Calculated properties

Formula	Space group	Theory	Result	observed
triclinic Cu$_{2}$SnBr$_{6}$	P$\bar{1}$, #2	HSE06 hybrid DFT	theoretical least direct gap 1.18 eV	-
Li5Mg3MoO8F	R3	HSE06 hybrid DFT	theoretical least direct gap 4.01 eV	-
PbFCl-type BaClF	-	r2SCAN0	theoretical least direct gap 7.88 eV; density 4.57 g/cm³; energy above competing phases -54 meV/atom	density 4.51 g/cm³ (tetragonal, 291 K)
orthorhombic KSi$_{2}$N$_{3}$	Cmc2$_{1}$, #36	HSE06 hybrid DFT	theoretical least direct gap 5.48 eV	-
schiavinatoite (NbBO$_{4}$)	-	HSE06 hybrid DFT	theoretical least direct gap 4.32 eV	-
trigonal RbCrMo$_{2}$O$_{8}$	P$\bar{3}$, #147	r2SCAN meta-GGA	theoretical least direct gap 2.59 eV	-
triclinic Hf$_{2}$Br$_{6}$Cl	P$\bar{1}$, #2	HSE06 hybrid DFT	theoretical least direct gap 1.20 eV	-
orthorhombic Na$_{2}$AgAlP$_{2}$	Ibam, #72	HSE06 hybrid DFT	theoretical least direct gap 1.77 eV	-
cubic Ru$_{2}$ZrSi	Fm$\bar{3}$m, #225	r2SCAN meta-GGA	theoretical least direct gap 0.49 eV	-
Cs2PdCl4F	I4/mmm	DFT (PBEsol)	theoretical least direct gap 0.80 eV	-
rhombohedral ordered Mg$_{0.5}$Zn$_{0.5}$O	R$\bar{3}$m, #166	HSE06 hybrid DFT	theoretical least direct gap 4.84 eV	Mg0.5Zn0.5O (alloy, P63mc): band gap 4.5 eV (film)
rhombohedral InGaO$_{3}$	R3c, #161	HSE06 hybrid DFT	theoretical least direct gap 3.54 eV; density 7.04 g/cm³	InGaO3 (β-Ga2O3 type, C2/m): band gap 3.3 eV (approximate)
monoclinic SrCo(TeO$_{3}$)$_{2}$	P2$_{1}$/c, #14	r2SCAN+U	theoretical least direct gap 2.93 eV	-
triclinic Ba$_{7}$O$_{4}$I$_{6}$	P$\bar{1}$, #2	r2SCAN+rVV10	theoretical least direct gap 3.23 eV	-
tetragonal LiAgAl$_{2}$S$_{4}$	I$\bar{4}$, #82	HSE06 hybrid DFT	theoretical least direct gap 4.18 eV	-
monoclinic CdAs$_{2}$P$_{2}$	P2$_{1}$/c, #14	HSE06 hybrid DFT	theoretical least direct gap 0.72 eV	-
orthorhombic AuBiAs$_{6}$P$_{8}$	Pnma, #62	r2SCAN meta-GGA	theoretical least direct gap 1.49 eV	-
orthorhombic K$_{2}$Be$_{3}$Se$_{4}$	C222, #21	DFT (PBE)	theoretical least direct gap 2.78 eV	-
orthorhombic BaSc$_{2}$O$_{4}$	Cmcm, #63	DFT (PBE)	theoretical least direct gap 2.69 eV	-
tetragonal InPS$_{4}$	I$\bar{4}$, #82	HSE06+D3	theoretical least direct gap 3.69 eV; density 3.28 g/cm³	band gap 3.44 eV, density 3.177 g/cm³ (tetragonal, calculated from X-ray cell)
orthorhombic Sr$_{2}$HgAs$_{2}$	Pmmn, #59	HSE06 hybrid DFT	theoretical least direct gap 0.58 eV	-
monoclinic In$_{2}$ZrI$_{6}$	P2$_{1}$/c, #14	HSE06 hybrid DFT	theoretical least direct gap 1.90 eV	-
rhombohedral K$_{3}$As$_{7}$	R$\bar{3}$, #148	HSE06 hybrid DFT	theoretical least direct gap 1.91 eV	-
Fr2KYCl6	I4/m	r2SCAN+rVV10	theoretical least direct gap 5.81 eV	-